Simulation summary

Formula  Space group  Case  measured  Theory  Result
α-lithium metaborate (LiBO2)  -  -  heat capacity 59.8 J/(mol K) (298.15 K)  PBEsol, quasi-harmonic to first order, at constant pressure, with the electrons' part, if any  molar heat capacity Cp at 300 K using the PBEsol functional 60.0 J/(mol K)
rock-salt sodium iodide (NaI)  -  -  linear thermal expansion coefficient 48 10⁻⁶/K (NaCl type), Grüneisen parameter 1.59 (298.15 K, thermodynamic), heat capacity 52.1 J/(mol K) (298.15 K, evaluated compilation), standard entropy 98.5 J/(mol K) (298.15 K, evaluated compilation)  DFT-PBE  mean linear expansion coefficient α at 300 K 46.47 ×10⁻⁶ K⁻¹; heat-capacity-weighted average of the mode Grüneisen parameters at 300 K 1.807; Cp at 300 K 52.82 J/(mol K); entropy at 298.15 K 101.18 J/(mol K)
LiAuF6 (lithium hexafluoroaurate)  R-3  -  -  r²SCAN, quasi-harmonic to first order, at constant pressure, with the electrons' part, if any  Cp(300 K) from r2SCAN 169.6 J/(mol K)
LiZnP (lithium zinc phosphide)  F-43m  -  -  PET-OMAD-S (machine-learned potential)  mean linear expansion coefficient α at 300 K 16.68 ×10⁻⁶ K⁻¹; heat-capacity-weighted average of the mode Grüneisen parameters at 300 K 1.445; Cp at 300 K 66.42 J/(mol K); entropy at 298.15 K 73.68 J/(mol K)
NaLi2Rh3O6  C2/m  -  -  DFT-PBEsol  mean clamped-ion dielectric constant 7.154; mean linear expansion coefficient α at 300 K 15.97 ×10⁻⁶ K⁻¹; heat-capacity-weighted average of the mode Grüneisen parameters at 300 K 1.799; Cp at 300 K 239.3 J/(mol K); entropy at 298.15 K 213.1 J/(mol K); long-wavelength refractive index n∞ averaged over polarisation directions 2.675
zinc-blende aluminum phosphide (AlP)  -  -  linear thermal expansion coefficient 4.5 10⁻⁶/K (zinc blende), heat capacity 42 J/(mol K) (298 K), standard entropy 11.3 cal/(mol K) (298 K)  DFT-PBEsol  mean linear expansion coefficient α at 300 K 2.950 ×10⁻⁶ K⁻¹; heat-capacity-weighted average of the mode Grüneisen parameters at 300 K 0.459; Cp at 300 K 41.30 J/(mol K); entropy at 298.15 K 42.36 J/(mol K)
Al3LaPd2  C2/m  -  -  PBEsol, quasi-harmonic to first order, at constant pressure, with the electrons' part, if any  molar heat capacity Cp at 300 K using the PBEsol functional 144.0 J/(mol K)
rock-salt scandium monosulfide (ScS)  -  7.5 GPa  -  DFT-PBEsol  mean linear expansion coefficient α at 300 K 8.975 ×10⁻⁶ K⁻¹; heat-capacity-weighted average of the mode Grüneisen parameters at 300 K 1.668; Cp at 300 K 44.82 J/(mol K); entropy at 298.15 K 48.24 J/(mol K)
C2PaSm  R-3m  -  -  PBEsol, quasi-harmonic to first order, at constant pressure, with the electrons' part, if any  molar heat capacity Cp at 300 K using the PBEsol functional 89.6 J/(mol K)
B2 AuZn  Pm-3m  -  linear thermal expansion coefficient 16.4 10⁻⁶/K (293 K), heat capacity 52.6 J/(mol K) (298 K)  PET-OMAD-S (machine-learned potential)  mean linear expansion coefficient α at 300 K 22.98 ×10⁻⁶ K⁻¹; heat-capacity-weighted average of the mode Grüneisen parameters at 300 K 3.391; Cp at 300 K 52.08 J/(mol K); entropy at 298.15 K 94.66 J/(mol K)
BN (boron nitride)  F-43m  -  linear thermal expansion coefficient 1.15 10⁻⁶/K (cubic, zinc blende, X-ray measurement), heat capacity 16.28 J/(mol K) (cubic (zincblende), 300 K); BN (P63/mmc): standard entropy 15 J/(mol K) (298.15 K, evaluated compilation)  DFT-PBE  mean linear expansion coefficient α at 300 K 1.802 ×10⁻⁶ K⁻¹; heat-capacity-weighted average of the mode Grüneisen parameters at 300 K 0.871; Cp at 300 K 16.578 J/(mol K); entropy at 298.15 K 6.850 J/(mol K)
InKSe2  I4/mcm  -  -  PET-OMAD-S (machine-learned potential)  entropy at 298.15 K 172.68 J/(mol K)
alpha-Zr  P63/mmc  -  linear thermal expansion coefficient 5.78 10⁻⁶/K (hcp), Grüneisen parameter 1.09, heat capacity 25.4 J/(mol K) (α (hexagonal)), standard entropy 39 J/(mol K) (hexagonal)  PET-OMAD-S (machine-learned potential)  min. optical phonon freq. at Γ (imag. as negative) 66.16 cm⁻¹; mean linear expansion coefficient α at 300 K 6.704 ×10⁻⁶ K⁻¹; heat-capacity-weighted average of the mode Grüneisen parameters at 300 K 0.981; Cp at 300 K 24.28 J/(mol K); entropy at 298.15 K 39.32 J/(mol K)
delta-titanium nitride (TiN)  -  -  standard entropy 7.24 cal/(mol K) (NaCl type, 298 K), heat capacity 36.2 J/(mol K)  r²SCAN, harmonic  first phonon band gap edge ratio from r2SCAN (upper/lower, 1 when there is no gap) 1.68; zero-point energy (r2SCAN) 73.2 meV/atom; phonon entropy at 298 K calculated with r2SCAN 30.4 J/(mol K); constant-volume heat capacity at 298 K (r2SCAN, harmonic approximation) 36.6 J/(mol K)
ilmenite-type ZnSiO3  R-3  -  ZnSiO3 (phase not stated): standard entropy 21.4 cal/(mol K) (298 K)  PET-OMAD-S (machine-learned potential)  entropy at 298.15 K 72.45 J/(mol K)
Mn2O6Se  C2  -  -  r²SCAN, quasi-harmonic to first order, at constant pressure, with the electrons' part, if any  Cp(300 K) from r2SCAN 164.7 J/(mol K)